Simulation summary

Crystal & Space group & System & Theory & Remark & Result & observed \\
\hline
Ni2CuGe4 & R-3m & - & DFT (r2SCAN) & - & shear elastic modulus 47.5 GPa; modulus of elasticity in tension 126 GPa; ν 0.33; ρ$_{calc}$ 7.57 g/cm^3; hydrostatic bulk modulus 121 GPa; A$_U$ 0.24 & - \\
C$_7$H$_3$KN$_2$O$_6$ & C2/c & - & r2SCAN+rVV10 and r2SCAN & - & strongest infrared line wavenumber 1337 cm^-1; highest infrared intensity among the vibrational modes 1079 km/mol; summed IR intensity ΣI_IR 4971 km/mol; frequency of the highest polar LO mode 3220 cm^-1 & - \\
Sc$_2$Fe$_3$Si$_3$ & C2/m & - & DFT (r2SCAN) & - & max. atomic moment 2.48 Bohr magnetons; μ$_{0M}$ 0.00 T; absolute DOS spin polarization at E$_F$ 0.00 %; lowest energy among non-FM spin configurations, referenced to FM -30 meV per magnetic atom & - \\
Sn$_6$PTe$_3$S$_2$ & C2/m & - & r2SCAN+rVV10 & - & phosphorus electric field gradient (V$_{zz}$) -1.93 ×10²¹ V/m²; phosphorus electric field gradient (EFG) asymmetry parameter 0.23; sulfur electric field gradient (V$_{zz}$) -2.60 ×10²¹ V/m²; sulfur electric field gradient (EFG) asymmetry parameter 0.21; S quadrupolar coupling constant C$_Q$ (absolute value) 4.36 MHz; highest S NQR frequency 2.20 MHz & - \\
HgSnAs$_2$ & I$\bar{4}$2d & - & r2SCAN+rVV10 & - & optical reflectivity R at 450 nm 37 %; optical reflectivity R at 550 nm 36 %; optical reflectivity R at 633 nm 40 %; optical reflectivity R at 650 nm 42 % & - \\
P-4m2 InGaAs2(001) [zincblende (100)] on P4/nmm TmOI(001) & - & - & r2SCAN+rVV10 & - & work of separation 0.192 J/m²; shortest distance across the interface 3.80 Å; interface dipole barrier 0.202 eV & - \\
Cd$_2$Br$_3$F & C2/m & T/K = 300 & r2SCAN+rVV10 & - & lattice thermal conductivity κ$_L$ 1.5 W m-1 K-1; κ$_{lat}$ without phonon-isotope scattering 1.5 W m-1 K-1; κ$_L$ at 100 nm grain size 1.2 W m-1 K-1; lattice thermal diffusivity 1.0 mm²/s; C$_V$/V 1.42 MJ/(m³ K); heat-capacity-weighted anharmonic linewidth (% of frequency) 4.5 & - \\
hexagonal BaCl$_2$ & - & - & r2SCAN+rVV10 and r2SCAN & signs depend on the cell's orientation & e$_{11}$ component of the piezoelectric stress tensor -0.40 C/m2 & - \\
In$_4$P$_2$BiSb & P3m1 & - & SOGGA & - & frequency of the lowest Γ-point optical mode (negative values denote imaginary frequencies) 16.05 cm^-1 & - \\
HfO$_2$ & Pmn2$_1$ & T/K = 600 & DFT (r2SCAN) & - & a-axis κ$_{ph}$ within one 100 nm crystallite 4.8 W m-1 K-1; intragranular κ$_{lat}$ along the b axis (grain size 100 nm) 3.9 W m-1 K-1; c-axis lattice thermal conductivity of a single 100 nm grain 4.9 W m-1 K-1 & - \\
Y4ZnN2S & P-6m2 & - & DFT (r2SCAN) & - & yttrium 4d density of states at the Fermi energy per eV per yttrium atom 0.43; zinc 3d density of states at the Fermi energy per eV per zinc atom 0.014; nitrogen 2p density of states at the Fermi energy per eV per nitrogen atom 0.044; sulfur 3p density of states at the Fermi energy per eV per sulfur atom 0.028 & - \\
CaRhAs & I4$_1$md & - & DFT (r2SCAN) & - & resistivity–mean free path product along the worst axis 33.0 ×10⁻¹⁶ Ω m² & - \\
Fe$_4$Al$_3$ & - & (001) slab, slab thickness ca. 10 Å, Miller indices {100} in the underlying cubic lattice, Si substitution at the outermost Al positions & hybrid DFT (HSE06) & - & mean density of states in a window of roughly ±0.2 eV centred on E$_F$ 0.233 states/eV per atom; spin polarization near E$_F$ 34.76 %; largest atomic spin magnetic moment 2.877 Bohr magnetons & - \\
Pt$_3$Si/4H-SiC(0001) stack & - & - & DFT (r2SCAN) & - & interface energy 0.38 J/m² & - \\
O8SSeTe2 & Cm & uniaxial [010] strain of +1%, laterally clamped & GLLB-SC & - & electron effective mass 0.61 m0 & - \\
SrHCl & P4/nmm & - & hybrid DFT (HSE06) & - & computed band gap 5.0 eV & - \\
diopside (CaMgSi2O6) & C2/c & neutral O vacancy, site 8f at 0.14 0.25 0.68, O-rich & DFT (r2SCAN) & - & formation energy of the unrelaxed defect 6.35 eV; ΔM$_{tot}$ 0.0 Bohr magnetons & - \\
Au3NbTe2Se2 & Cmm2 & - & DFT (r2SCAN) & signs depend on the cell's orientation & SHG tensor component d$_{32}$ -35.8 pm/V; SHG tensor component d$_{33}$ 28.8 pm/V; SHG tensor component d$_{31}$ 0.15 pm/V & - \\
Hf$_2$V$_3$Si & P6$_3$/mmc & - & DFT (PBEsol) & - & B$_0$ 157 GPa & - \\
(11$\bar{3}$)-oriented ScNi$_3$Si$_2$ surface & C2/m & - & DFT (r2SCAN) & - & surface energy per unit area 1.8 J/m² & - \\
PrMnGeO$_5$ & P$\bar{1}$ & - & r2SCAN+U & - & root-mean-square displacement of praseodymium atoms along a at 298 K 0.065 Å; square root of the b-axis mean-square displacement of Pr at 298 K 0.073 Å; rms displacement of Pr along c at 298 K 0.074 Å; root-mean-square displacement of manganese atoms along a at 298 K 0.073 Å; square root of the b-axis mean-square displacement of Mn at 298 K 0.065 Å; rms displacement of Mn along c at 298 K 0.059 Å & - \\
NiGaCm$_3$S$_7$ & P6$_3$ & - & DFT (r2SCAN) & - & Cm 5f orbital occupancy per atom 7.1; ε_5f − E$_{VBM}$ (Cm, occupied states) -2.55 eV; S 3p PDOS per atom integrated over occupied states 4.6; occupied S 3p band center relative to the valence band maximum -2.41 eV & - \\
K$_5$BaNb$_6$O$_{18}$ & Immm & - & DFT (r2SCAN) & - & shear elastic modulus 121 GPa; modulus of elasticity in tension 300 GPa & - \\
glassy Al–Hf–O (25.6 at.% Al, 12 at.% Hf and 62.4 at.% O) & - & - & r2SCAN+rVV10 & a learned potential made the glass; this method failed its lab check; its conductivities tend to be low & κ$_{AF}$(300 K) 1.01 W m-1 K-1; thermal diffusivity α at 300 K 0.402 mm²/s & - \\
YNi3B & Imma & - & DFT (r2SCAN) & - & mean net atomic charge of Y from Bader analysis 1.75 e; mean net atomic charge of Ni from Bader analysis -0.45 e; mean net atomic charge of B from Bader analysis -0.42 e & - \\
(0001)-oriented D019 Mn$_3$Ga surface & P6$_3$/mmc & - & DFT (r2SCAN) & - & surface energy per unit area 1.4 J/m² & - \\
SrPt$_2$AlGe & P4/nmm & - & DFT (r2SCAN) & - & L* 80; a* 2; CIELAB yellow-blue coordinate b* 15; metric chroma C*$_{ab}$ 15 & - \\
tetragonal Sr$_2$NiWO$_6$ & - & - & DFT (r2SCAN) & - & max. atomic moment 1.66 Bohr magnetons; μ$_{0M}$ 0.00 T; lowest energy among non-FM spin configurations, referenced to FM -24 meV per magnetic atom & ordered moment = 1.9 μB (tetragonal B-site ordered double perovskite, for Ni, 1.5 K, neutron powder diffraction) \\
SnSiC & I-4m2 & - & DFT (r2SCAN) & - & ρ$_{calc}$ 5.235 g/cm^3; average nearest-neighbour interatomic distance 2.113 Å; a-axis lattice constant 3.526 Å; cell parameter along the c axis 16.20 Å; average distance between Sn and its 4 nearest neighbours 2.367 Å & - \\
GdAg$_6$O$_8$Cl & Fm$\bar{3}$m & - & DFT (r2SCAN) & - & 400–700 nm absorption cross section per volume of a sphere in water in the small-particle limit 18 μm²/μm³; 700–1350 nm absorption cross section per volume of a sphere in water in the small-particle limit 12 μm²/μm³ & - \\
Zr$_6$MoPd & I4/mmm & - & DFT (r2SCAN) & - & mean net atomic charge of Zr from Bader analysis 0.49 e; mean net atomic charge of Mo from Bader analysis -1.29 e; mean net atomic charge of Pd from Bader analysis -1.63 e & - \\
KAcTe$_2$ & R$\bar{3}$m & - & r2SCAN+rVV10 & - & volume per atom 41 Å³/atom & - \\